Calculated properties

When CrAcO4 (space group I41/amd) is calculated with DFT-HSE06, the sizes of the largest moments within atomic spheres (Cr) is 0.77 μB.

We ran DFT-HSE06 on NbTaCu3O8 (space group P1) and found that its sizes of the largest moments within atomic spheres (Cu) is 0.75 μB and its sizes of the largest moments within atomic spheres (O) is 0.13 μB.

We ran DFT-HSE06 on Cs4Sc6CCl13 (space group I41/amd) and found that its sizes of the largest moments within atomic spheres (Sc) is 0.12 μB.

We ran DFT-HSE06 on Nb2CoMg2O8 (space group C2/c) and found that its sizes of the largest moments within atomic spheres (Co) is 2.63 μB.

We ran DFT-HSE06 on C3H8CoN2O6 (space group P212121) and found that its sizes of the largest moments within atomic spheres (Co) is 2.63 μB.

When CoAg2SrF8 (space group P1) is calculated with DFT-HSE06, the sizes of the largest moments within atomic spheres (Co) is 3.19 μB, the sizes of the largest moments within atomic spheres (Ag) is 0.59 μB and the sizes of the largest moments within atomic spheres (F) is 0.12 μB.

We ran DFT-HSE06 on ScFeCa3Si3O12 (space group Ia-3) and found that its sizes of the largest moments within atomic spheres (Fe) is 4.12 μB.

When CrInNa2O4 (space group P2/m) is calculated with DFT-HSE06, the sizes of the largest moments within atomic spheres (Cr) is 2.54 μB.

We ran DFT-HSE06 on GaPtLi4O6 (space group C2) and found that its sizes of the largest moments within atomic spheres (Pt) is 0.38 μB and its sizes of the largest moments within atomic spheres (O) is 0.14 μB.

When RhTl3Na2F9 (space group P-3m1) is calculated with DFT-HSE06, the sizes of the largest moments within atomic spheres (Rh) is 0.57 μB.

We ran DFT-HSE06 on CrS2O8Cl (space group C2/m) and found that its sizes of the largest moments within atomic spheres (Cr) is 2.15 μB, its sizes of the largest moments within atomic spheres (Cl) is 1.08 μB and its sizes of the largest moments within atomic spheres (O) is 0.10 μB.

We ran DFT-HSE06 on GaSr2GeSe5 (space group Cmc21) and found that its sizes of the largest moments within atomic spheres (Se) is 0.13 μB and its sizes of the largest moments within atomic spheres (Ge) is 0.10 μB.

When IrGa2CoO8 (space group Cmmm) is calculated with DFT-HSE06, the sizes of the largest moments within atomic spheres (Co) is 0.82 μB, the sizes of the largest moments within atomic spheres (Ir) is 0.33 μB and the sizes of the largest moments within atomic spheres (O) is 0.11 μB.

We ran DFT-HSE06 on PaOICl (space group R3m) and found that its sizes of the largest moments within atomic spheres (Pa) is 0.73 μB.

We ran DFT-HSE06 on Rb2YOsO6 (space group Fm-3m) and found that its sizes of the largest moments within atomic spheres (Os) is 0.42 μB.

We ran DFT-HSE06 on NiSeO3 (nickel selenite) (space group C2/m) and found that its sizes of the largest moments within atomic spheres (Ni) is 1.70 μB. In experiments on NiSeO3 (perovskite, Pnma), the ordered moment is 2.11 μB (for Ni, 2.3 K, neutron powder diffraction).

When IrNa2Rb3O6 (space group C2/m) is calculated with DFT-HSE06, the sizes of the largest moments within atomic spheres (Ir) is 0.81 μB and the sizes of the largest moments within atomic spheres (O) is 0.25 μB.

We ran DFT-HSE06 on InMnFrF6 (space group Imma) and found that its sizes of the largest moments within atomic spheres (Mn) is 4.21 μB.

We ran DFT-HSE06 on CoAg5F8 (space group I-4) and found that its sizes of the largest moments within atomic spheres (Co) is 2.65 μB, its sizes of the largest moments within atomic spheres (Ag) is 0.57 μB and its sizes of the largest moments within atomic spheres (F) is 0.10 μB.

We ran DFT-HSE06 on CdCu2Te3O8Cl2 (space group P2/c) and found that its sizes of the largest moments within atomic spheres (Cu) is 0.74 μB.

We ran DFT-HSE06 on Nb2CeK3O8 (space group P-3m1) and found that its sizes of the largest moments within atomic spheres (Ce) is 0.94 μB.

When CoCaP2O7 (space group P-1) is calculated with DFT-HSE06, the sizes of the largest moments within atomic spheres (Co) is 2.67 μB.

We ran DFT-HSE06 on CeNaRb2F6 (space group I4/m) and found that its sizes of the largest moments within atomic spheres (Ce) is 0.93 μB.

When K2MnP2O8 (space group P-3) is calculated with DFT-HSE06, the sizes of the largest moments within atomic spheres (Mn) is 2.62 μB.

We ran DFT-HSE06 on Mn3SbP6O24 (space group R3) and found that its sizes of the largest moments within atomic spheres (Mn) is 2.63 μB and its sizes of the largest moments within atomic spheres (O) is 0.19 μB.

When Sr2CoWO6 (strontium cobalt tungstate) (space group P-1) is calculated with DFT-HSE06, the sizes of the largest moments within atomic spheres (Co) is 2.64 μB. When Sr2CoWO6 (P21/c) is measured, the ordered moment is 2.35 μB (powder, for Co, 4 K, neutron diffraction).

When CoPbK2Cl6 (space group P-1) is calculated with DFT-HSE06, the sizes of the largest moments within atomic spheres (Co) is 2.69 μB.

When Sr8PdRh3O16 (space group I-4) is calculated with DFT-HSE06, the sizes of the largest moments within atomic spheres (Rh) is 0.56 μB and the sizes of the largest moments within atomic spheres (O) is 0.11 μB.

We ran DFT-HSE06 on Co3TeO8 (space group R-3m) and found that its sizes of the largest moments within atomic spheres (Co) is 0.98 μB.

When CrAl19O30 (space group P1) is calculated with DFT-HSE06, the sizes of the largest moments within atomic spheres (Cr) is 2.42 μB.

We ran DFT-HSE06 on Na4CuPoO6 (space group C2/c) and found that its sizes of the largest moments within atomic spheres (Cu) is 0.72 μB.

When lepidocrocite (FeO2H) (space group Cmcm) is calculated with DFT-HSE06, the sizes of the largest moments within atomic spheres (Fe) is 4.01 μB and the sizes of the largest moments within atomic spheres (O) is 0.17 μB. In experiments on FeO2H (α (goethite), Pnma), the ordered moment is 4 μB (for Fe).